DFT (r2SCAN) gives the OsO2/c-BN(001) contact an interface energy of -1.25 J/m².
r2SCAN+U gives a neutral O vacancy in rock-salt MnO [Fm-3m] (O-rich) a change of net moment of 0.0 μB.
DFT (r2SCAN) gives monoclinic Ba5AgP [P21/m, #11] a formation energy of -0.48 eV/atom.
hybrid DFT (HSE06) predicts that SrGd2O4 [Pnma] (remark: without spin-orbit coupling) has a density-of-states mass of the electrons in HSE06 of 0.88 mₑ, a complexity factor of the electrons in HSE06 of 1, an electron mass in HSE06, in the lightest direction of 0.60 mₑ, an electron mass in HSE06, in the heaviest direction of 1.32 mₑ, a least vertical distance from the electrons' band to the next, near its edge, in HSE06 of 0.36 eV and an assured complexity factor of the electrons in HSE06 of 1.
DFT (r2SCAN) gives triclinic Mg3Ti2VN6 [P-1, #2] a mean Bader charge (Mg) of 1.72 e, a mean Bader charge (Ti) of 2.05 e, a mean Bader charge (V) of 1.88 e and a mean Bader charge (N) of -1.86 e.
DFT (r2SCAN) predicts that monoclinic SnSi2S6 [C2/c, #15] has an elastic constant (C44) of 19.1 GPa, an elastic constant (C55) of 19.5 GPa, an elastic constant (C66) of 33.7 GPa, an elastic constant (C15) of 9.1 GPa, an elastic constant (C25) of 3.1 GPa and an elastic constant (C35) of -2.9 GPa.
DFT (r2SCAN) predicts that orthorhombic Mg4NiGa3 [Pmm2, #25] has a width of hyperbolic range of 0.00 eV and a mean interband ε2 from 800 to 2500 nm of 41.
r2SCAN+rVV10 gives tetragonal TbAgTe2 [P-421m, #113] a highest phonon frequency of 172 cm-1, a highest longitudinal phonon frequency at gamma of 172 cm-1, a mean phonon frequency of 93 cm-1, a Debye temperature of the mean phonon frequency of 178 K, a widest phonon gap of 0 cm-1 and a zero point energy of 17.2 meV/atom.
DFT-PBEsol gives orthorhombic ScAlN2 [Cmmm, #65] (remark: without LO-TO splitting) a highest zone-center phonon frequency of 673 cm-1.
r2SCAN with spin–orbit coupling gives conduction-band electrons in tetragonal aluminum sulfide a highest power factor over relaxation time (with a coefficient of at least 100 microvolt per K, 300 K) of 6.4 ×10¹⁰ W/(m K² s).
SG4 gives NiAs-type BaO [P63/mmc] (-2.4% uniaxial strain along [1-100]) a lowest optical phonon at the zone centre (negative if imaginary) of 81.30 cm⁻¹, a mean electronic relative permittivity of 4.703 and a long-wavelength refractive index (mean over directions) of 2.169. As measured, unstrained BaO (Fm-3m) has an electronic permittivity of 3.83 and a refractive index of 1.98 (at 589.3 nm, 293 K).
r2SCAN+rVV10 predicts that a random alloy of ZnTe0.889S0.111 [F-43m] has a mean nearest neighbour distances (Zn–Te) of 2.63 Å and a mean nearest neighbour distances (Zn–S) of 2.39 Å.
DFT (r2SCAN) predicts that orthorhombic ZnAlON [Pca21, #29] has a field gradient Vzz (Zn) of 19.8 ×10²¹ V/m², a field gradient's asymmetry (Zn) of 0.08, a quadrupole coupling size (Zn) of 58.3 MHz, a highest NQR line (Zn) of 17.5 MHz, a field gradient Vzz (Al) of -3.88 ×10²¹ V/m² and a field gradient's asymmetry (Al) of 0.26.
DFT-PBEsol gives Cs2HgGeS4 [C2] a lowest optical phonon at the zone centre (negative if imaginary) of 33.94 cm⁻¹, a mean electronic relative permittivity of 5.201 and a long-wavelength refractive index (mean over directions) of 2.281.
r2SCAN+rVV10 predicts that amorphous (Al2O3)0.62(Y2O3)0.31(La2O3)0.07 (remark: a learned potential made the glass) has a harmonic heat capacity (100 K) of 0.205 J/(g K), a harmonic heat capacity (150 K) of 0.326 J/(g K), a harmonic heat capacity (200 K) of 0.426 J/(g K), a harmonic heat capacity (250 K) of 0.504 J/(g K), a harmonic heat capacity (300 K) of 0.564 J/(g K) and a harmonic heat capacity (400 K) of 0.644 J/(g K).
DFT (r2SCAN) predicts that TiSi(010)/Si(110) interface with Ge substituted for Si (2D concentration of 0.8×10¹⁴ atoms per cm²) (remark: the contact is strongly strained; an idealized interface; this method failed its lab check) has a segregation energy (from the interior of Si) of -0.09 eV and a segregation energy (from the interior of TiSi) of -0.48 eV.
r2SCAN+U+rVV10 gives the (10-2) surface of Cu2B2O5 [P-1] a surface ionization energy of 6.45 eV.
DFT (r2SCAN) predicts that cubic NbMoMn4 [F-43m, #216] has a bulk modulus of 117 GPa.
r2SCAN+rVV10 predicts that monoclinic Li2USn3Se6 [C2/m, #12] has a sizes of spin moments (with spin-orbit coupling, U) of 1.88 μB.
r2SCAN+U predicts that hexagonal KGe2V3O9 [P63/mmc, #194] has a net magnetic moment of 0.00 μB/atom.
r2SCAN+U predicts that monoclinic Cu2NiF9 [C2, #5] has an electron mass (along a) of 7.2 m_e and an electron mass (along b) of 7.3 m_e.
r2SCAN+U predicts that rhombohedral LaNiO3 has a formation energy of -2.48 eV/atom.
hybrid DFT (HSE06) gives tetragonal K2NaMoO4 [I-4, #82] a computed least direct gap of 2.27 eV.
r2SCAN+rVV10 gives amorphous B80N20 (at.%, 2.949 g/cm3) (remark: a learned potential made the glass; the glass is under strong stress) a harmonic heat capacity (100 K) of 0.106 J/(g K), a harmonic heat capacity (150 K) of 0.283 J/(g K), a harmonic heat capacity (200 K) of 0.502 J/(g K), a harmonic heat capacity (250 K) of 0.727 J/(g K), a harmonic heat capacity (300 K) of 0.935 J/(g K) and a harmonic heat capacity (400 K) of 1.27 J/(g K).
r2SCAN+rVV10 predicts that triclinic In2SiS3 [P-1, #2] has an elastic constant (C45) of -0.5 GPa, an elastic constant (C46) of 1.4 GPa and an elastic constant (C56) of -0.2 GPa.
r2SCAN+rVV10 predicts that Ba2Sb2Se5 [P21] has an energy above hull of 3 meV/atom, a cohesive energy of 3.88 eV/atom, a density of 5.37 g/cm³ and a formation energy with spin-orbit coupling of -1.260 eV/atom.
DFT (r2SCAN) gives ZrAu6Zn [C2/m] a states at Fermi level with spin-orbit coupling of 0.35 per eV per atom.
HSE06 with spin–orbit coupling gives free holes in trigonal TiMo2Se4S2 [P3m1, #156] a Seebeck coefficient at 900 K (doping 1e+18 per cm³) of 31 μV/K, a Seebeck coefficient at 900 K (doping 1e+19 per cm³) of 34 μV/K, a Seebeck coefficient at 900 K (doping 1e+20 per cm³) of 66 μV/K and a Seebeck coefficient at 900 K (doping 1e+21 per cm³) of 104 μV/K.
DFT (r2SCAN) gives NaAsO3NH3 [P63] an energy above hull of 34 meV/atom, a cohesive energy of 3.80 eV/atom and a density of 2.92 g/cm³.
r2SCAN+U predicts that SrNiO3 [P63mc] has a density of 5.39 g/cm³.
DFT (r2SCAN) predicts that a random mixed crystal of ZnGe(As0.75P0.25)2 [I-42d, #122] has a mixing energy of 4.3 meV/atom, an interaction parameter of 0.046 eV per shared site, a density of 5.05 g/cm³ and a volume above Vegard's law of -0.1 %.
r2SCAN+U predicts that NiAu2F8 [P21/c] has a nearest neighbours (Au–F) of 1.90 Å and a nearest neighbours (Ni–F) of 1.99 Å.